{"formula": "Cs3MoO8 (cesium molybdenum oxide)", "sg": "I-42m", "xc": "HSE06 hybrid DFT", "maximum spin magnetic moment on a single atom [Bohr magnetons]": 0.928, "optical transition energy (median) [eV]": 11.74}
{"formula": "CuMn2Se4", "sg": "Fd-3m", "case": "spins tetrahedral", "xc": "HSE06 hybrid DFT", "maximum spin magnetic moment on a single atom [Bohr magnetons]": 3.830}
{"formula": "LiSrCuF6 (lithium strontium copper fluoride)", "sg": "P312", "xc": "PBEsol+SOC", "maximum spin magnetic moment on a single atom [Bohr magnetons]": 1.081, "maximum absolute local orbital moment [Bohr magnetons]": 0.095}
{"formula": "FeK2GeTe4", "sg": "I-42m", "case": "+1% [001] uniaxial strain, lateral dimensions fixed", "xc": "DFT (PBEsol)", "maximum spin magnetic moment on a single atom [Bohr magnetons]": 3.244, "E_strained − E_unstrained [meV per atom]": 0.558, "σ (uniaxial, tension positive) [GPa]": 0.574}
{"formula": "GeCu2O4", "sg": "C2/c", "xc": "r²SCAN+rVV10", "maximum spin magnetic moment on a single atom [Bohr magnetons]": 0.689, "observed": "GeCu2O4 (I41/amd): ordered moment = 0.89 μB (for Cu, roughly, at 2 K, by neutron diffraction, on a powder)"}
{"formula": "Rb2P2MnS6", "sg": "P21/c", "case": "(0 1 0) surface, film thickness 12.2 Å", "xc": "r2SCAN meta-GGA", "maximum spin magnetic moment on a single atom [Bohr magnetons]": 4.496}
{"formula": "ZnB2CrO6", "sg": "R-3", "xc": "HSEsol", "maximum spin magnetic moment on a single atom [Bohr magnetons]": 1.857}
{"formula": "MnAcOTe2", "sg": "C2/m", "xc": "HSE06 hybrid DFT", "remark": "not the ground state", "maximum spin magnetic moment on a single atom [Bohr magnetons]": 4.430}
{"formula": "Rb2VAs2 (rubidium vanadium arsenide)", "sg": "Ibam", "xc": "r²SCAN+rVV10", "maximum spin magnetic moment on a single atom [Bohr magnetons]": 1.433}
{"formula": "CoGa2S4", "sg": "I-4", "xc": "HSE06 hybrid DFT", "maximum spin magnetic moment on a single atom [Bohr magnetons]": 2.588}
{"formula": "CrGaB2O6", "sg": "R-3", "case": "spins up-up-down", "xc": "r2SCAN meta-GGA", "maximum spin magnetic moment on a single atom [Bohr magnetons]": 2.880, "E − E(FM start) [meV per Cr atom]": 0.456}
{"formula": "Pb2CoWO6 (lead cobalt tungsten oxide)", "sg": "C2/m", "xc": "TASK", "maximum spin magnetic moment on a single atom [Bohr magnetons]": 2.768}
{"formula": "Fe2P2O7", "sg": "C2/m", "xc": "r2SCAN meta-GGA", "maximum spin magnetic moment on a single atom [Bohr magnetons]": 3.588}
{"formula": "MnS2 (manganese sulfide)", "sg": "Fd-3m", "case": "at the lattice parameters of TiS2", "xc": "r2SCAN meta-GGA", "maximum spin magnetic moment on a single atom [Bohr magnetons]": 3.275, "observed": "unstrained MnS2 (pyrite, Pa-3): ordered moment = 5 μB (for Mn)"}
{"formula": "Sr2CrTaO6", "sg": "Fm-3m", "case": "spins ferromagnetic", "xc": "DFT (PBEsol)", "maximum spin magnetic moment on a single atom [Bohr magnetons]": 2.629}
{"formula": "MnCaTeSO8", "sg": "P3m1", "xc": "HSE06 hybrid DFT", "maximum spin magnetic moment on a single atom [Bohr magnetons]": 4.596}